Calculated properties

Q: What does r2SCAN+D3 give for tetragonal YNi₂B₂C (I4/mmm)?
A: The orientation-averaged shear modulus G is 83.8 GPa, the isotropic Young's modulus is 220 GPa, the isotropic Poisson ratio ν is 0.316, the C11 is 308 GPa, the C12 is 151 GPa and the C13 is 148 GPa.
When it is measured, the C11 is 284 GPa (300 K, time of flight), the C12 is 143.9 GPa (77 K, ultrasonic phase method) and the C13 is 125 GPa (300 K, ultrasound).

Q: What does revPBE give for hexagonal Nb₄AlC₃ (P6₃/mmc)?
A: The orientation-averaged shear modulus G is 145 GPa, the isotropic Young's modulus is 353 GPa, the isotropic Poisson ratio ν is 0.220, the C11 is 416 GPa, the C12 is 119 GPa and the C13 is 123 GPa.
As measured, it has a shear modulus of 127 GPa, a Young's modulus of 306 GPa (413 MAX phase) and a Poisson's ratio of 0.2 (413 MAX phase).

Q: What does GGA-PBE give for La₂Zr₂O₇ pyrochlore?
A: The orientation-averaged shear modulus G is 83.0 GPa, the isotropic Young's modulus is 212 GPa, the isotropic Poisson ratio ν is 0.275, the C11 is 263 GPa, the C12 is 103 GPa and the C13 is 103 GPa.
When it is measured, the shear modulus is 94.2 GPa (pyrochlore, ceramic, 298 K, fully dense value, ultrasonic pulse-echo), the Young's modulus is 238.8 GPa (pyrochlore, ceramic, 298 K, fully dense value, ultrasonic pulse-echo) and the Poisson's ratio is 0.28.

Task: estimate the HSEsol result for γ′-Ni3Al (Pm-3m).
Answer: orientation-averaged shear modulus G 98.3 GPa, isotropic Young's modulus 253 GPa, isotropic Poisson ratio ν 0.287, C11 266 GPa, C12 165 GPa and C13 165 GPa
In experiments on it, the shear modulus is 77.8 GPa (L1_2), the Young's modulus is 201 GPa (γ', polycrystalline average), the Poisson's ratio is 0.308 (γ', polycrystalline average), the C11 is 230 GPa and the C12 is 149 GPa.

Task: estimate the revPBE+D3 result for β-FeB.
Answer: orientation-averaged shear modulus G 155 GPa, isotropic Young's modulus 399 GPa, isotropic Poisson ratio ν 0.286, C11 403 GPa, C12 273 GPa and C13 200 GPa
Measurements on FeB (Pnma) find a Young's modulus of 343 GPa (298 K) and a Poisson's ratio of 0.15.

Task: estimate the DFT-LDA result for B3 AlP.
Answer: orientation-averaged shear modulus G 47.2 GPa, isotropic Young's modulus 121 GPa, isotropic Poisson ratio ν 0.277, C11 132 GPa, C12 68.7 GPa and C13 68.7 GPa

Task: estimate the BEEF-vdW result for spinel ZnCr₂S₄.
Answer: orientation-averaged shear modulus G 41.1 GPa, isotropic Young's modulus 106 GPa, isotropic Poisson ratio ν 0.287, C11 125 GPa, C12 61.5 GPa and C13 61.5 GPa

Q: What does DFT-LDA give for SrIn2As2 (P63/mmc)?
A: The orientation-averaged shear modulus G is 32.5 GPa, the isotropic Young's modulus is 81.2 GPa, the isotropic Poisson ratio ν is 0.248, the C11 is 99.8 GPa, the C12 is 30.9 GPa and the C13 is 32.2 GPa.